1. AlCOSc [P6₃mc]: DFT (r2SCAN) volume per atom 11.6 Å^3/atom [lab value: AlCOSc (R-3m): volume = 11.55 Å³/atom (293 K, diffraction)]